Calculated properties

We ran r²SCAN on tetragonal InCuSiS4 (I-4) (under biaxial strain of -1% in the (001) plane) and found that its strain normal to the (001) plane is 1.208 %.
We ran r2SCAN+rVV10 with HSE06 band edges on YOF(0001) [R-3m] on BiO2(111) [C2/c] and found that its valence offset (film less substrate) is 0.297 eV and its conduction offset (film less substrate) is 4.65 eV.
We ran a hybrid's calculation of manganese's light (HSE06 ΔSCF on r2SCAN+U's structure, scaled to measurement) on garnet-type Zn3Ca3Te2O12 and found that its energy of Mn²⁺'s emission is 2.216 eV.
We ran r²SCAN on hexagonal GaMoTiC (P63mc) and found that its electrons per atom (filled shells, Ti 3d) is 2.9, its band centre from the Fermi level (filled shells, Ti 3d) is -2.78 eV, its electrons per atom (filled shells, Mo 4d) is 5.1, its band centre from the Fermi level (filled shells, Mo 4d) is -3.32 eV, its electrons per atom (filled shells, Ga 4s) is 1.2 and its band centre from the Fermi level (filled shells, Ga 4s) is -6.50 eV.
We ran r2SCAN+rVV10 on SiO2–ZrO2 glass (76 mol% SiO2, 24 mol% ZrO2) (remark: a learned potential made the glass; the cells have voids; this method failed its lab check; its conductivities tend to be low) and found that its Allen-Feldman thermal conductivity (600 K) is 0.894 W/(m K).
We ran r²SCAN on triclinic ordered AgCd0.5Zn1.5GaS4 (P1) (remark: signs depend on the cell's orientation) and found that its piezoelectric strain coefficient (d31) is -0.2 pC/N, its piezoelectric strain coefficient (d32) is 0.3 pC/N, its piezoelectric strain coefficient (d33) is -0.1 pC/N, its piezoelectric strain coefficient (d34) is -2.5 pC/N, its piezoelectric strain coefficient (d35) is -5.7 pC/N and its piezoelectric strain coefficient (d36) is -0.3 pC/N.
When monoclinic C19H18O3 (Cc) is calculated with r2SCAN+rVV10, the nearest neighbours (C–H) is 1.08 Å, the nearest neighbours (C–O) is 1.36 Å and the nearest neighbours (C–C) is 1.37 Å.
We ran HSE06 on substitutional Ni on the vanadium site (Ni_V) (site 2 of 2) in hexagonal AuV4C2S (P-6m2) (1/16 substitution) and found that its density of states within about 0.4 eV of the Fermi level is 0.418 states/eV per atom.
When La2Ir4InSn3 (P-4m2) is calculated with r²SCAN, the reflectance (450 nm) is 49 %, the reflectance (550 nm) is 50 %, the reflectance (633 nm) is 49 % and the reflectance (650 nm) is 49 %.
When MgMnTi2O6 (R3) is calculated with r2SCAN+U and HSE06 (remark: signs depend on the cell's orientation), the piezoelectric stress coefficient (e11) is 0.10 C/m², the piezoelectric stress coefficient (e14) is -0.03 C/m², the piezoelectric stress coefficient (e15) is 0.01 C/m², the piezoelectric stress coefficient (e22) is -0.01 C/m², the piezoelectric stress coefficient (e31) is 0.03 C/m² and the piezoelectric stress coefficient (e33) is 0.23 C/m².
We ran PBEsol on the (110) surface of tetragonal NiSc2Mg (P4/mmm) (6.8 Å thick layer) and found that its density of states within about 0.2 eV of the Fermi level is 0.949 states/eV per atom.
We ran r2SCAN with HSE06 band edges on a missing Sn atom (VSn) in beta-tin tetraborate (under the most favorable growth conditions for the defect) (remark: further charges may be stable) and found that its formation energy with Fermi level at valence band top (charge -1) is 3.50 eV and its formation energy with Fermi level at valence band top (charge -2) is 4.72 eV.
When substitutional Cl on the O site (ClO) in triclinic ordered Hf0.5Ti0.5O2 (P-1) (2i site at (0.22, 0.08, 0.88), under the growth conditions most favorable for the defect) is calculated with r2SCAN with HSE06 band edges (remark: further charges may be stable), the formation energy with Fermi level at valence band top (charge +1) is -1.91 eV and the formation energy with Fermi level at valence band top (charge 0) is 2.08 eV.
When monoclinic MnFeO3 (P21/m) is calculated with r²SCAN, the magnetic moment is 1.40 μB/atom.
We ran r²SCAN on trigonal Rb3CmSb2O6 (P-3m1) and found that its formation energy is -2.08 eV/atom.
When CsRbZrO3 (C2/c) is calculated with r²SCAN, the calculated band gap is 4.10 eV.